Computed values

CrB-type NiB by BEEF-vdW, with its ensemble's spread → formation energy -0.21 eV per atom; vs expt.: formation enthalpy -46 kJ/mol (quoted from thermochemical reference data)
SrZn2As2 [P-3m1], V(As) center, at the chemical potential limit most favorable to the defect by r2SCAN with HSE06 band edges (remark: further charges may be stable) → defect formation energy ΔH_D,q (q = -3, E_F = E_V) 5.20 eV
Sr2InSi2 [Cmmm] by DFT (r2SCAN) → B_0 42 GPa
CaPtZnSi2 [I-4m2] by DFT (r2SCAN) → modulus of rigidity 54.9 GPa, Young's modulus of elasticity 142 GPa, Poisson's coefficient ν 0.29, ρ 6.88 g/cm^3, bulk modulus B 110 GPa, universal elastic anisotropy (A_U) 0.32